First-principles data

- strontium ferrate(VI) in I41/a: r2SCAN meta-GGA net moment 0.00 μB per atom
- wurtzite gallium arsenide: r2SCAN meta-GGA net moment 0.00 μB per atom
- chromium ditelluride in C2/m: r2SCAN+rVV10 net moment 0.00 μB per atom [experiment: CrTe2 (P-3m1): saturation moment per atom = 0.7 μB (magnetisation)]
- ZnTi4N3 in P63/mmc: DFT-LDA net moment 0.00 μB per atom
- Sr2SiS4 in P21/m: r2SCAN+rVV10 net moment 0.00 μB per atom
- Co5Ni3 in I-4m2: r2SCAN meta-GGA net moment 1.41 μB per atom
- Zr6Pd5Pt in P-1: r2SCAN meta-GGA net moment 0.00 μB per atom
- Cu3Pt3S8 in R-3m: r2SCAN meta-GGA net moment 0.00 μB per atom
- La12Fe6Bi in Im-3: r2SCAN meta-GGA net moment 0.13 μB per atom
- ZrSi2O6 in C2/c: HSE06 hybrid DFT net moment 0.00 μB per atom
- NbRh4Ga3 in P21/m: r2SCAN meta-GGA net moment 0.00 μB per atom
- Rb2Sc2PaSe6 in C2/m: r2SCAN+rVV10 net moment 0.09 μB per atom